Simulation summary

- Al2Ti3O5 (P-1): r2SCAN+U cell volume per atom 10.8 Å3/atom
- Pd2CuSn (P4/mmm): DFT (LDA) cell volume per atom 14.6 Å3/atom
- Zr2NbTe2 (I4/mmm): vdW-DF2 cell volume per atom 27.5 Å3/atom
- LiO (P-6m2), at 12 GPa: DFT-r2SCAN cell volume per atom 7.3 Å3/atom; vs observed: LiO (P63/mmc) at ambient pressure: volume 8.47 Å³/atom (diffraction)
- LaY5Sc2O12 (P1), at 6 GPa: DFT-r2SCAN cell volume per atom 14.0 Å3/atom
- BaLa2Se4 (I-42d): DFT-HSE06 cell volume per atom 28.5 Å3/atom
- Ba2UO2(PO4)2 (P-1): DFT-r2SCAN cell volume per atom 15.9 Å3/atom; vs observed: volume 15.52 Å³/atom (293 K, diffraction)
- C15H22O2 (C2): r2SCAN+rVV10 cell volume per atom 8.1 Å3/atom
- In0.896Ga0.104Se (P63/mmc), randomly mixed alloy: r2SCAN+rVV10 cell volume per atom 29.0 Å3/atom
- Ni3Bi2Se2 (R-3m): DFT-r2SCAN cell volume per atom 19.0 Å3/atom; vs observed: Ni3Bi2Se2 (C2/m): volume 19.37 Å³/atom (diffraction)
- BeS (P-3m1): optB86b-vdW cell volume per atom 15.7 Å3/atom
- CrNiC (Pmm2): DFT-r2SCAN cell volume per atom 9.1 Å3/atom
- VRhPt2 (Amm2): DFT-r2SCAN cell volume per atom 14.3 Å3/atom
- Nb3Se2 (I4/mmm): rev-vdW-DF2 cell volume per atom 19.5 Å3/atom
- V2O5 (Pmmn): DFT-HSE06 cell volume per atom 13.8 Å3/atom; vs observed: volume 12.80 Å³/atom (292 K, diffraction)
- BiSbTe2O7 (C2/m): MACE-MPA-0 (machine-learned potential) cell volume per atom 17.5 Å3/atom
- ZrSnSe4 (P2/m): rev-vdW-DF2 cell volume per atom 25.9 Å3/atom
- Fe3CoPt2 (P2/m), -2.4% biaxial strain in the (010) plane: PET-OMat-S (machine-learned potential) cell volume per atom 12.9 Å3/atom
- Gd2S3-type Y2O3 (Pnma), at 2.5 GPa: DFT-PBEsol cell volume per atom 12.3 Å3/atom; vs observed: Y2O3 (Ia-3) at ambient pressure: volume 14.89 Å³/atom (diffraction)
- In3VO7 (Cmcm): DFT-r2SCAN cell volume per atom 12.0 Å3/atom
- Ba6PdAu (R-3): DFT-r2SCAN cell volume per atom 52.6 Å3/atom
- Cr3B4 (Immm): DFT-r2SCAN cell volume per atom 8.2 Å3/atom; vs observed: volume 8.20 Å³/atom (diffraction)
- HfTeCl2 (R3m): DFT-PBEsol cell volume per atom 21.6 Å3/atom
- ZrTiGe (P-62m): DFT-r2SCAN cell volume per atom 18.1 Å3/atom